Calculated properties

Crystal; Space group; lab value; Theory; Result
orthorhombic Fr2Pd3S4; Fmmm, orthorhombic; -; r²SCAN+rVV10; E_f -0.87 eV/atom
tetragonal HfSc3Zn2; P4/mmm, tetragonal; -; r²SCAN; "real part of the dielectric function at 633 nm -0.33; imaginary dielectric function ε_2(633 nm) 15"
cubic CaF6Si; Fm-3m, cubic; -; HSE06; computed E_g 9.67 eV
orthorhombic ClLa4O4Sb; Cmmm, orthorhombic; -; r²SCAN; "crystallographic density D_x 5.90 g/cm3; E_hull (compound itself excluded from the hull) -24 meV per atom; atomization energy per atom 6.33 eV/atom"
tetragonal AgF4Sr; I4/mcm, tetragonal; -; r²SCAN; "G 26.7 GPa; E-modulus 70.8 GPa; Poisson's ratio (μ) 0.32; crystallographic density D_x 4.89 g/cm3; bulk modulus B 66.7 GPa; A^U 0.11"
hexagonal AlCa3Na3P4; P63mc, hexagonal; volume = 23.24 Å³/atom (200 K, diffraction); r²SCAN; average volume per atom 23.2 Å^3/atom
orthorhombic C4H12Si; Pnma, orthorhombic; -; r²SCAN+rVV10; "electron effective mass along [010] 0.54 m0; m_e*[001] 0.58 m0; m_e*[100] 0.69 m0"
Tl3Sc2InTe6; C2/m; -; r²SCAN+rVV10; "occupied In 5s band centre relative to E_F -6.23 eV; indium 5p occupation number per atom 1.7; tellurium 5s occupation number per atom 1.7; occupied Te 5s band centre relative to E_F -11.18 eV; tellurium 5p occupation number per atom 4.5; occupied Te 5p band centre relative to E_F -2.58 eV"